Simulation summary

SrNb2O6 (space group P-31m) by r²SCAN → theoretical Eg 4.2 eV [measured: SrNb2O6 (P21/c): band gap = 4.18 eV (powder, UV-vis diffuse reflectance absorption edge)]
Be(BF4)F (space group Cc) by r2SCAN+rVV10 → atomic volume 11 Å³ per atom
GaAl2NSb2 (space group Cm) by PET-MAD-S 1.6 (machine-learned potential) → atomic volume 21 Å³ per atom
Ba2MgCd3 (space group R-3m) by r2SCAN+rVV10 → ΔE vs. competing phases 36 meV/atom, Fermi-level density of states 1.06 per eV per atom
LiMnCl4 (space group P21212) by r2SCAN+U → ρ 2.60 g/cm³
RbPSe2F2 (space group C2/c) by r2SCAN+rVV10 → maximum phonon frequency ω_max at the Gamma point (no NAC) 730 cm⁻¹
B1 LuS by GGA-PBE → ρ 8.81 g/cm³, energy of cohesion 5.43 eV atom⁻¹, Fermi-level density of states 0.43 per eV per atom
ThPt2Si (space group Pnma) by r²SCAN → ρ 14.27 g/cm³, energy of cohesion 6.64 eV atom⁻¹, Fermi-level density of states 0.396 per eV per atom
Y2ZnN2S (space group R-3m) by GGA-PBEsol → theoretical smallest direct gap 2.39 eV
graphite (C) (space group P63/mmc), ultrathin sheet, 2 monolayers by r2SCAN+rVV10 → cleaving energy 0.4 J/m2
LiCl (space group P63mc) by LDA → hole effective mass mh* harmonically averaged over directions 1.263 m₀
ZrTiF6 (space group Fm-3m) by GGA-PBE → ρ 3.02 g/cm³, ΔE vs. competing phases 24 meV/atom, energy of cohesion 5.71 eV atom⁻¹, Fermi-level density of states 0.94 per eV per atom